Computed values

C14 NbCo$_{2}$ (P6$_{3}$/mmc, no. 194) was studied in r²SCAN, where its dω/dP of the highest-frequency phonon equals 2.8 cm-1/GPa, its mode Grüneisen parameter of the highest-frequency phonon equals 1.62 and its volumetric elastic modulus equals 193 GPa.
Within r²SCAN, BaGa$_{2}$H$_{2}$ (P-3m1, no. 164) is found to have a dω/dP of the highest-frequency phonon of 12.7 cm-1/GPa, a mode Grüneisen parameter of the highest-frequency phonon of 0.38, a lowest mode gamma of vibrations at 50 cm-1 or higher of 0.37 and a volumetric elastic modulus of 45 GPa.
calcium azide (Fddd, no. 70) was studied in r²SCAN, where its dω/dP of the highest-frequency phonon equals 7.9 cm-1/GPa, its mode Grüneisen parameter of the highest-frequency phonon equals 0.17, its lowest mode gamma of vibrations at 50 cm-1 or higher equals -4.8 and its volumetric elastic modulus equals 48 GPa. In the lab, it shows a bulk modulus of 31 GPa.
Within r²SCAN, diiron arsenide (P4/nmm, no. 129) is found to have a dω/dP of the highest-frequency phonon of 2.6 cm-1/GPa, a mode Grüneisen parameter of the highest-frequency phonon of 0.98, a lowest mode gamma of vibrations at 50 cm-1 or higher of -0.9 and a volumetric elastic modulus of 107 GPa. When it is measured, the bulk modulus is 168.6 GPa (high-pressure synchrotron X-ray diffraction).
CoAs$_{2}$O$_{6}$ (P-31m, no. 162) was studied in r2SCAN+U, where its dω/dP of the highest-frequency phonon equals 3.9 cm-1/GPa, its mode Grüneisen parameter of the highest-frequency phonon equals 0.82, its lowest mode gamma of vibrations at 50 cm-1 or higher equals 0.2 and its volumetric elastic modulus equals 157 GPa.
Within r²SCAN, Ba5Gd8Zn4O21 (I4/m) is found to have a dω/dP of the highest-frequency phonon of 6.2 cm-1/GPa, a mode Grüneisen parameter of the highest-frequency phonon of 1.34, a lowest mode gamma of vibrations at 50 cm-1 or higher of 0.83 and a volumetric elastic modulus of 127 GPa.
Within r²SCAN, CaRu$_{2}$As$_{2}$ (I4/mmm, no. 139) is found to have a dω/dP of the highest-frequency phonon of 3.2 cm-1/GPa, a mode Grüneisen parameter of the highest-frequency phonon of 1.10, a lowest mode gamma of vibrations at 50 cm-1 or higher of 0.8 and a volumetric elastic modulus of 96 GPa.
Within r2SCAN+U, Ca3Co2O6 (C2/c) is found to have a dω/dP of the highest-frequency phonon of 4.4 cm-1/GPa, a mode Grüneisen parameter of the highest-frequency phonon of 0.97, a lowest mode gamma of vibrations at 50 cm-1 or higher of -2.2 and a volumetric elastic modulus of 143 GPa. Experiment gives Ca3Co2O6 (R-3c) a bulk modulus of 154 GPa (powder, 295 K, synchrotron XRD in a diamond anvil cell to 32 GPa).
Within r2SCAN+rVV10, MgHg4S5 (I-4m2) is found to have a dω/dP of the highest-frequency phonon of 11.6 cm-1/GPa, a mode Grüneisen parameter of the highest-frequency phonon of 2.03, a lowest mode gamma of vibrations at 50 cm-1 or higher of -1.8 and a volumetric elastic modulus of 62 GPa.
Ti$_{6}$Ga$_{2}$N (P4/mmm, no. 123) was studied in r²SCAN, where its dω/dP of the highest-frequency phonon equals 7.3 cm-1/GPa, its mode Grüneisen parameter of the highest-frequency phonon equals 1.59, its lowest mode gamma of vibrations at 50 cm-1 or higher equals 0.9 and its volumetric elastic modulus equals 141 GPa.
NaCl-type gadolinium phosphide was studied in r²SCAN, where its dω/dP of the highest-frequency phonon equals 5.5 cm-1/GPa, its mode Grüneisen parameter of the highest-frequency phonon equals 2.25, its lowest mode gamma of vibrations at 50 cm-1 or higher equals 2.25 and its volumetric elastic modulus equals 85 GPa.
Within r²SCAN, strontium orthoborate (R-3c, no. 167) is found to have a dω/dP of the highest-frequency phonon of 3.9 cm-1/GPa, a mode Grüneisen parameter of the highest-frequency phonon of 0.22, a lowest mode gamma of vibrations at 50 cm-1 or higher of -0.25 and a volumetric elastic modulus of 70 GPa.
Within r²SCAN, α-zinc orthovanadate is found to have a dω/dP of the highest-frequency phonon of 3.4 cm-1/GPa, a mode Grüneisen parameter of the highest-frequency phonon of 0.49, a lowest mode gamma of vibrations at 50 cm-1 or higher of 0.01 and a volumetric elastic modulus of 130 GPa. When Zn3V2O8 (Cmce) is measured, the bulk modulus is 120 GPa (kagome staircase, orthorhombic, XRD under pressure).
Ti$_{2}$Cu$_{3}$ (P4/nmm, no. 129) was studied in r²SCAN, where its dω/dP of the highest-frequency phonon equals 3.1 cm-1/GPa, its mode Grüneisen parameter of the highest-frequency phonon equals 1.44, its lowest mode gamma of vibrations at 50 cm-1 or higher equals 1.3 and its volumetric elastic modulus equals 150 GPa.
Within r²SCAN, Ba$_{3}$Sc$_{2}$MoO$_{9}$ (P-3m1, no. 164) is found to have a dω/dP of the highest-frequency phonon of 6.8 cm-1/GPa, a mode Grüneisen parameter of the highest-frequency phonon of 1.23, a lowest mode gamma of vibrations at 50 cm-1 or higher of -0.1 and a volumetric elastic modulus of 142 GPa.
BaY$_{2}$O$_{2}$ (I4/mmm, no. 139) was studied in r2SCAN+rVV10, where its dω/dP of the highest-frequency phonon equals 11.8 cm-1/GPa, its mode Grüneisen parameter of the highest-frequency phonon equals 0.82, its lowest mode gamma of vibrations at 50 cm-1 or higher equals 0.15 and its volumetric elastic modulus equals 35 GPa.
G-phase Hf$_{6}$Co$_{16}$Si$_{7}$ was studied in r²SCAN, where its dω/dP of the highest-frequency phonon equals 3.9 cm-1/GPa, its mode Grüneisen parameter of the highest-frequency phonon equals 1.74, its lowest mode gamma of vibrations at 50 cm-1 or higher equals 1.3 and its volumetric elastic modulus equals 206 GPa.
Within r2SCAN+U, SrW$_{2}$O$_{6}$ (C2/m, no. 12) is found to have a dω/dP of the highest-frequency phonon of 2.9 cm-1/GPa, a mode Grüneisen parameter of the highest-frequency phonon of 0.32, a lowest mode gamma of vibrations at 50 cm-1 or higher of -0.26 and a volumetric elastic modulus of 86 GPa.
Within r²SCAN, Cu$_{4}$NiSi$_{2}$S$_{7}$ (P1, no. 1) is found to have a dω/dP of the highest-frequency phonon of 6.0 cm-1/GPa, a mode Grüneisen parameter of the highest-frequency phonon of 0.99, a lowest mode gamma of vibrations at 50 cm-1 or higher of 0.0 and a volumetric elastic modulus of 88 GPa.
LiDyS2 (R-3m) was studied in r²SCAN, where its dω/dP of the highest-frequency phonon equals 6.2 cm-1/GPa, its mode Grüneisen parameter of the highest-frequency phonon equals 1.07, its lowest mode gamma of vibrations at 50 cm-1 or higher equals 0.91 and its volumetric elastic modulus equals 51 GPa.
Within r2SCAN+rVV10, tungsten sulfoselenide (P-6m2, no. 187) is found to have a dω/dP of the highest-frequency phonon of 2.8 cm-1/GPa, a mode Grüneisen parameter of the highest-frequency phonon of 0.26, a lowest mode gamma of vibrations at 50 cm-1 or higher of 0.17 and a volumetric elastic modulus of 41 GPa.
monoclinic gadolinia was studied in r²SCAN, where its dω/dP of the highest-frequency phonon equals 4.5 cm-1/GPa, its mode Grüneisen parameter of the highest-frequency phonon equals 1.09, its lowest mode gamma of vibrations at 50 cm-1 or higher equals -2.4 and its volumetric elastic modulus equals 142 GPa. In the lab, it shows a bulk modulus of 114 GPa (powder, sonic resonance).
Rb2GeF6 (P-3m1) was studied in r²SCAN, where its dω/dP of the highest-frequency phonon equals 5.5 cm-1/GPa, its mode Grüneisen parameter of the highest-frequency phonon equals 0.27, its lowest mode gamma of vibrations at 50 cm-1 or higher equals -0.12 and its volumetric elastic modulus equals 30 GPa.
Within r²SCAN, CuAl2-type iron distannide is found to have a dω/dP of the highest-frequency phonon of 5.3 cm-1/GPa, a mode Grüneisen parameter of the highest-frequency phonon of 2.14, a lowest mode gamma of vibrations at 50 cm-1 or higher of 1.4 and a volumetric elastic modulus of 80 GPa.